Task: estimate the LDA against the same mixture relaxed again result for NbRh6Be5 (Immm) (compare: mixture).
Answer: LDA decomposition energy (compound minus competing-phase mixture) 2 meV/atom

Q: What does r2SCAN+rVV10 give for trigonal Ga8P4As3Sb (P3m1)?
A: The E_form is -0.40 eV/atom.

Task: estimate the r2SCAN+rVV10 result for amorphous Te-In-Ga-Se (14 at.% In, 8 at.% Ga and 5 at.% Se, balance Te) (remark: a learned potential made the glass; this method failed its lab check; its conductivities tend to be low).
Answer: AF thermal conductivity at 100 K 0.129 W/m·K, AF thermal conductivity at 150 K 0.133 W/m·K, AF thermal conductivity at 200 K 0.135 W/m·K, AF thermal conductivity at 250 K 0.136 W/m·K, AF thermal conductivity at 400 K 0.137 W/m·K and AF thermal conductivity at 500 K 0.137 W/m·K

Task: estimate the r2SCAN meta-GGA result for cubic Sc4SeS3 (Pm-3m).
Answer: first-neighbor distance r(Sc–S) 2.64 angstrom and first-neighbor distance r(Sc–Se) 2.64 angstrom

Task: estimate the r2SCAN meta-GGA result for tetragonal Heusler Rh2MnSb.
Answer: lightness in the CIE L*a*b* color space 75, a* 1 and CIELAB b* (+ yellow, − blue) 2

Q: What does r2SCAN+rVV10 give for monoclinic La8Sb3As3 (C2)?
A: The total magnetic moment per atom is 0.09 μB/atom.

Q: What does HSE06 hybrid DFT give for trigonal GaSb3N3As (P3m1)?
A: The lowest optical-branch frequency at the BZ center (negative for an imaginary mode) is 14.02 cm-1.

Task: estimate the r2SCAN meta-GGA result for rhombohedral Hg2Zn4S5Se (R3m) (remark: without LO-TO splitting).
Answer: highest phonon wavenumber at q = 0 (without LO–TO splitting) 335 cm-1

Q: What does r2SCAN+rVV10 give for rhombohedral Ba3Y4O9 (R-3m)?
A: The computed Eg (direct) is 3.39 eV.
In the lab, Ba3Y4O9 (R3) shows a band gap of 5.59 eV (powder, diffuse reflectance).

Q: What does r2SCAN with HSE06 band edges give for La_{In} in tetragonal BaLa2In2O7 (P4_2/mnm)?
A: The free-to-bound emission linewidth at 300 K (electron capture in charge state +1) is 0.63 eV.

Task: estimate the r2SCAN meta-GGA result for orthorhombic Mg4N2S (Cmcm).
Answer: computed Eg (direct) 2.13 eV

Task: estimate the r2SCAN with HSE06 band edges result for Pr on Sr's site in Sr6Sc2Al4O15 (C2) (site 2b at 0 0.94 0.5, in the growth that favours it most).
Answer: defect formation energy at the valence band maximum (q = +1) -4.16 eV and defect formation energy at the valence band maximum (q = -1) 6.18 eV

Q: What does r2SCAN meta-GGA give for tetragonal SnGe3 (P-4m2) (sheared by +1.12% between the [110] and [001] axes)?
A: The ⟨dNN⟩ is 2.525 angstrom, the distance from tin to the closest atom in its first coordination shell is 2.616 angstrom and the d_max from Sn to its first coordination shell is 2.624 angstrom.

Task: estimate the r2SCAN meta-GGA result for tetragonal FrClF3 (I4/mmm).
Answer: effective mass of electrons in the (001) plane 2.9 m₀ and effective electron mass in the c direction 32 m₀

Q: What does r2SCAN meta-GGA give for BiMg2InO6 (R3)?
A: The electron–LO-phonon coupling constant αe is 1.16, the electron polaron binding energy Ep is 79 meV, the electron polaron effective mass is 0.44 m₀ and the average longitudinal optical (LO) phonon energy is 68 meV.

Q: What does r2SCAN meta-GGA give for orthorhombic ScGaGe (Cmcm)?
A: The lightness in the CIE L*a*b* color space is 80, the a* is -1, the CIELAB b* (+ yellow, − blue) is 1 and the metric chroma C*ab is 2.

Task: estimate the r2SCAN + spin-orbit coupling result for PdSiSe3 (C2/m) (remark: The undoped crystal's own electrons and holes change the coefficient by 10 μV/K or more up to 10¹⁸ per cm³ at 900 K, and the second set's often at heavier doping and lower temperature too. Those values hang on the gap, and on giving electrons and holes the same relaxation time. r2SCAN usually makes a gap too narrow).
Answer: intrinsic electrical conductivity in the most conductive direction divided by the relaxation time at 600 K 0.00021 ×10¹⁸ per Ω m s, intrinsic electrical conductivity in the most conductive direction divided by the relaxation time at 900 K 0.018 ×10¹⁸ per Ω m s, undoped conductivity-to-relaxation-time ratio in the second most conductive principal direction at 600 K 0.00020 ×10¹⁸ per Ω m s, undoped conductivity-to-relaxation-time ratio in the second most conductive principal direction at 900 K 0.013 ×10¹⁸ per Ω m s, σ/τ (no doping, third principal direction, T = 600 K) 5.8e-05 ×10¹⁸ per Ω m s and σ/τ (no doping, third principal direction, T = 900 K) 0.0039 ×10¹⁸ per Ω m s

Q: What does r2SCAN meta-GGA give for Sr2AuZnN (P21/m)?
A: The shear modulus of elasticity is 19.4 GPa, the Young's modulus of elasticity is 51.7 GPa, the Poisson's ratio is 0.33, the theoretical density is 6.42 g/cm³, the bulk modulus (K) is 50.1 GPa and the universal anisotropy index A^U is 0.45.

Q: What does rVV10 give for monoclinic HfTiSe4 (C2/c)?
A: The K0 is 36 GPa.

Q: What does r2SCAN meta-GGA give for BaBPO5 (P3221) (at 600 K)?
A: The median heat-carrier speed in the most thermally conductive direction is 2.6 km s⁻¹ and the median lifetime of the phonons responsible for heat conduction along the easiest heat-flow direction is 0.60 ps.

Task: estimate the HSE06 hybrid DFT result for a nearest-neighbor Nb_{Zr}–Vac_{Zr} pair in monoclinic ZrO2 (P2_1/c) (remark: the host may rearrange around Nb_Zr–v_Zr(+1); the host may rearrange around v_Zr(0); v_Zr can rearrange into a lower defect).
Answer: binding energy for Nb_{Zr}^+1 + Vac_{Zr}^0 -> (Nb_{Zr}–Vac_{Zr})^+1 (isolated defects minus complex) 0.21 eV

Q: What does r2SCAN + spin-orbit coupling give for orthorhombic K2SnP2 (Ibam)?
A: The spin-splitting energy ΔE (VB) is 0.00 meV, the coefficient α of the SOC-induced valence-band spin splitting is 0.00 eV Å, the conduction-electron spin splitting is 0.00 meV and the k-linear conduction-band spin-splitting coefficient is 0.00 eV Å.

Task: estimate the r2SCAN meta-GGA result for rhombohedral Ca2Y2Pd3 (R-3m).
Answer: yttrium 4d occupation number per atom 2.1, occupied Y 4d band center relative to the Fermi level -2.22 eV, palladium 4d occupation number per atom 9.4 and occupied Pd 4d band center relative to the Fermi level -3.30 eV

Task: estimate the r2SCAN meta-GGA result for orthorhombic Y2Ru (Pnma).
Answer: theoretical density 6.41 g/cm³, energy above the convex hull of competing phases 46 meV/atom, cohesion energy 5.13 eV/atom and N(EF) 0.39 per eV per atom